Simulation summary

Within HSE06+D3, tetragonal Ag₂CdSiS₄ in I4̄2m, tetragonal is found to have a theoretical band gap of 2.2 eV. In experiments on Ag2CdSiS4 (Pmn21), the band gap is 2.56 eV (powder, diffuse reflectance).

monoclinic Zr₂Mo in C2/m, monoclinic was studied in vdW-DF-cx, where its theoretical band gap equals 0.0 eV.

tetragonal Sr₂AlO₄ in I4/mmm, tetragonal was studied in DFT (r2SCAN), where its theoretical band gap equals 0.0 eV.

Within DFT (r2SCAN), monoclinic RbLiMg₃O₄ in Cm, monoclinic is found to have a theoretical band gap of 4.3 eV.